First-principles data

PBEsol run on tetragonal FeCo2Ni9 (space group P4/mmm), P = 8 GPa finished: calculated energy band gap = 0.00 eV
HSE06 run on (Nb0.625Fe0.375)2O5 (space group C2/c), chemically disordered alloy finished: calculated energy band gap = 1.61 eV
r2SCAN run on tetragonal W4Mo5 (space group I4/mmm) finished: calculated energy band gap = 0.00 eV
DD-RSH-CAM with spin-orbit coupling run on cubic PtGeSe (space group P213) finished: calculated energy band gap = 0.89 eV
HSE06+D3(BJ) run on trigonal ordered HfSe1.75Te0.25 (space group P3m1) finished: calculated energy band gap = 0.00 eV
HSE06 run on YGaAl2N4 (space group Pmm2) finished: calculated energy band gap = 3.03 eV
PBE0 run on monoclinic Sr2Hf3O8 (space group C2/m) finished: calculated energy band gap = 6.70 eV
r2SCAN run on rhombohedral BiAlF6 (space group R-3) finished: calculated energy band gap = 6.10 eV
r2SCAN run on LaAuZnGe2 (space group I-4m2) finished: calculated energy band gap = 0.00 eV
HSE12 run on triclinic V3Mo3Al (space group P-1) finished: calculated energy band gap = 0.00 eV
rev-vdW-DF2 run on rhombohedral NaZnSeH (space group R-3m), (11-20)-plane biaxial strain: -1.5% finished: calculated energy band gap = 1.97 eV
r²SCAN+rVV10 run on CuBe2 (space group Fd-3m) finished: calculated energy band gap = 0.00 eV
HSE06 run on monoclinic TlCdCl2F (space group P21/m) finished: calculated energy band gap = 4.62 eV
HSE06 run on orthorhombic strontium zincate (space group Pnma) finished: calculated energy band gap = 3.84 eV; vs lab value: SrZnO2 (Pnma): band gap 3.95 eV (nanostructure, optical absorption edge)
HSE06 run on rhombohedral Hf3Fe8Si (space group R3m) finished: calculated energy band gap = 0.00 eV
PBEsol+D3(BJ) run on tetragonal InAsS4 (space group I-4), in the InPS4 lattice finished: calculated energy band gap = 1.73 eV